We ran r2SCAN+U on Co₂Cs₂O₅ [C2/m, No. 12] and found that its cell volume per atom is 17.2 Å3/atom.
When BBaO₄Sm [P-6m2, No. 187] is calculated with DFT (PBEsol), the cell volume per atom is 14.6 Å3/atom.
In experiments on Sr (Fm-3m), the volume is 56.32 Å³/atom (diffraction). When strontium [Fm-3m, No. 225] is calculated with PET-OMAD-S (machine-learned potential), the cell volume per atom is 52.0 Å3/atom.
We ran r2SCAN+rVV10 on Cd₂CuLuSe₄ [Pnma, No. 62] and found that its cell volume per atom is 25.2 Å3/atom.
Experiment gives B3Ir4Zn (Pmmm) a volume of 11.44 Å³/atom (diffraction). When B₃Ir₄Zn [Amm2, No. 38] is calculated with r2SCAN meta-GGA, the cell volume per atom is 11.5 Å3/atom.
We ran PET-MAD-S 1.6 (machine-learned potential) on CdS₂Sn [P-6m2, No. 187] and found that its cell volume per atom is 26.7 Å3/atom.
As measured, CaN2Ti (Pmmn) has a volume of 13.41 Å³/atom (293 K, diffraction). We ran HSEsol on CaN₂Ti [I-42d, No. 122] and found that its cell volume per atom is 13.9 Å3/atom.
We ran r2SCAN+U on SrLu2O4 [Cmcm] and found that its cell volume per atom is 14.1 Å3/atom.
When Co₃Ta₃V [P6/mmm, No. 191] is calculated with r2SCAN meta-GGA, the cell volume per atom is 13.6 Å3/atom.
Measurements on Li2Si3O7 (Pbcm) find a volume of 11.95 Å³/atom (298 K, diffraction). We ran r2SCAN+rVV10 on Li2Si3O7 [Pbcm] and found that its cell volume per atom is 11.8 Å3/atom.
We ran r2SCAN+rVV10 on SrI [Ibam] and found that its cell volume per atom is 41.3 Å3/atom.
When AsGaInP [Pmm2, No. 25] is calculated with SevenNet-0 (machine-learned potential), the cell volume per atom is 24.8 Å3/atom.